First-principles data

[r2SCAN+rVV10] C24H26Cl14N4Si (C2/m): silicon electric field gradient (Vzz) = -12.5 ×10²¹ V/m², quadrupole asymmetry parameter for silicon = 0.02
[DFT-r2SCAN] intermetallic Ti3MnRh2Al3 (P-62m): titanium electric field gradient (Vzz) = -1.95 ×10²¹ V/m², quadrupole asymmetry parameter for titanium = 0.98, abs(CQ) for Ti = 11.7 MHz, highest Ti NQR frequency = 2.24 MHz, manganese electric field gradient (Vzz) = 2.54 ×10²¹ V/m², quadrupole asymmetry parameter for manganese = 0.00
[r2SCAN+U+rVV10] potassium silver iron chloride KAgFe2Cl8 (P-3m1): potassium electric field gradient (Vzz) = -1.50 ×10²¹ V/m², quadrupole asymmetry parameter for potassium = 0.00, abs(CQ) for K = 2.19 MHz, highest K NQR frequency = 1.09 MHz, silver electric field gradient (Vzz) = 0.43 ×10²¹ V/m², quadrupole asymmetry parameter for silver = 0.64
[DFT-r2SCAN] lithium niobate (Amm2): niobium electric field gradient (Vzz) = 4.27 ×10²¹ V/m², quadrupole asymmetry parameter for niobium = 0.33, abs(CQ) for Nb = 33.1 MHz, highest Nb NQR frequency = 5.46 MHz; vs experiment: LiNbO3 (R3c): quadrupole coupling = 22.02 MHz (for Nb, for ⁹³Nb)
[DFT-r2SCAN] platinum silicide (R-3m): silicon electric field gradient (Vzz) = 0.59 ×10²¹ V/m², quadrupole asymmetry parameter for silicon = 0.06
[DFT-r2SCAN] K2MgB4N4H20 (I4_1/a): potassium electric field gradient (Vzz) = -1.84 ×10²¹ V/m², quadrupole asymmetry parameter for potassium = 0.96, abs(CQ) for K = 2.68 MHz, highest K NQR frequency = 1.53 MHz, magnesium electric field gradient (Vzz) = -0.70 ×10²¹ V/m², quadrupole asymmetry parameter for magnesium = 0.00
[DFT-r2SCAN] HgPbP14 (Pnma): lead electric field gradient (Vzz) = -36.9 ×10²¹ V/m²
[DFT-r2SCAN] vanadium iron germanide VFeGe (C2/m): iron electric field gradient (Vzz) = 3.44 ×10²¹ V/m², quadrupole asymmetry parameter for iron = 0.64, germanium electric field gradient (Vzz) = 6.33 ×10²¹ V/m², quadrupole asymmetry parameter for germanium = 0.26, abs(CQ) for Ge = 30.0 MHz, highest Ge NQR frequency = 4.97 MHz
[DFT-r2SCAN] Y12Cu6Al (Im-3): yttrium electric field gradient (Vzz) = -3.48 ×10²¹ V/m², quadrupole asymmetry parameter for yttrium = 0.39, copper electric field gradient (Vzz) = 7.18 ×10²¹ V/m², quadrupole asymmetry parameter for copper = 0.86, abs(CQ) for Cu = 38.2 MHz, highest Cu NQR frequency = 21.3 MHz
[DFT-r2SCAN] intermetallic Sr3MgIn2 (Cmmm): magnesium electric field gradient (Vzz) = -0.31 ×10²¹ V/m², quadrupole asymmetry parameter for magnesium = 0.22, abs(CQ) for Mg = 1.50 MHz, highest Mg NQR frequency = 0.447 MHz, indium electric field gradient (Vzz) = 2.97 ×10²¹ V/m², quadrupole asymmetry parameter for indium = 0.46
[DFT-r2SCAN] Rb2RuTa3O12 (R-3m): rubidium electric field gradient (Vzz) = 0.24 ×10²¹ V/m², quadrupole asymmetry parameter for rubidium = 0.00, abs(CQ) for Rb = 0.759 MHz, highest Rb NQR frequency = 0.380 MHz, ruthenium electric field gradient (Vzz) = -17.0 ×10²¹ V/m², quadrupole asymmetry parameter for ruthenium = 0.00
[DFT-r2SCAN] Ba2ReO5 (Pnma): rhenium electric field gradient (Vzz) = -5.13 ×10²¹ V/m², quadrupole asymmetry parameter for rhenium = 0.25, abs(CQ) for Re = 241 MHz, highest Re NQR frequency = 71.3 MHz
[DFT-r2SCAN] bismuth copper tin sulfide Bi2CuSnS5 (Cmc2_1): copper electric field gradient (Vzz) = 2.30 ×10²¹ V/m², quadrupole asymmetry parameter for copper = 0.34, abs(CQ) for Cu = 12.3 MHz, highest Cu NQR frequency = 6.25 MHz, tin electric field gradient (Vzz) = 3.55 ×10²¹ V/m², quadrupole asymmetry parameter for tin = 0.40
[r2SCAN+U] barium vanadium oxide BaV10O15 (Cmce): barium electric field gradient (Vzz) = -5.89 ×10²¹ V/m², quadrupole asymmetry parameter for barium = 0.04, abs(CQ) for Ba = 33.6 MHz, highest Ba NQR frequency = 16.8 MHz
[DFT-r2SCAN] intermetallic ScMgHf2 (P4mm): scandium electric field gradient (Vzz) = 0.19 ×10²¹ V/m², quadrupole asymmetry parameter for scandium = 0.00, abs(CQ) for Sc = 1.02 MHz, highest Sc NQR frequency = 0.219 MHz, magnesium electric field gradient (Vzz) = -0.61 ×10²¹ V/m², quadrupole asymmetry parameter for magnesium = 0.00
[DFT-r2SCAN] yttrium silver manganese sulfide Y3Ag4MnS8 (C2/m): manganese electric field gradient (Vzz) = 5.55 ×10²¹ V/m², quadrupole asymmetry parameter for manganese = 0.09, abs(CQ) for Mn = 44.3 MHz, highest Mn NQR frequency = 13.3 MHz